Simulation summary

In experiments on Cd0.25Zn0.75O (alloy, P63mc), the band gap is 2.46 eV (film, near-band-edge luminescence). ordered Cd0.25Zn0.75O (Pmn2_1, no. 31) was studied in DFT-HSE06, where its calculated band-gap energy equals 2.0 eV.
CsKI3 (I4/mmm, no. 139) was studied in DFT-HSE06, where its calculated band-gap energy equals 2.4 eV.
In the lab, RuB2 (Pmmn) shows a volume of 8.97 Å³/atom (diffraction). Within DFT-PBEsol, orthorhombic RuB2 is found to have a volume of 9 Å³/atom.
Within DFT-r2SCAN, Sr3AlN (Pm-3m) is found to have a calculated band-gap energy of 0.0 eV.
Sr2MnGaO5 (Ima2) was studied in DFT-PBE, where its ΔHf equals -2.3 eV atom⁻¹.
Experiment gives Fe3Ge (Pm-3m) a net moment of 1.65 μB/atom (by magnetisation measurements). L12 Fe3Ge was studied in DFT-r2SCAN, where its magnetic moment per atom equals 1.9 Bohr magnetons per atom.
Within VASP (PBEsol), Ga-doped GeSi (30% Si, [Ga] = 10^19.5 cm⁻³) grown at 900 °C (remark: in holes, at the solubility limit) is found to have a log₁₀ of the upper limit on doping in cm⁻³ of 20.84.
In the lab, Mg3Sb2 (P-3m1) shows a volume of 26.18 Å³/atom (diffraction). Within MACE-MPA-0 (machine-learned potential), trigonal Mg3Sb2 is found to have a volume of 27 Å³/atom.
Within DFT-PBE, Ge (+0.75% (001) biaxial strain) (remark: doubtful) is found to have a density of states within about 0.2 eV of the Fermi energy of 0.031 states/eV per atom.
Within DFT-PBEsol, ordered Sr0.5Ca1.5ZnN2 (Amm2, no. 38) is found to have a conduction-band effective mass of 1.28 m0.
When TiNi3 (DO24, P63/mmc) is measured, the formation enthalpy is -140 kJ/mol. Within DFT-r2SCAN, TiNi3 (P6_3/mmc, no. 194) (spin-restricted) is found to have a ΔHf of -0.5 eV atom⁻¹.
RhTe6Br3 (R-3, no. 148) was studied in DFT-PBE, where its volume equals 34 Å³/atom.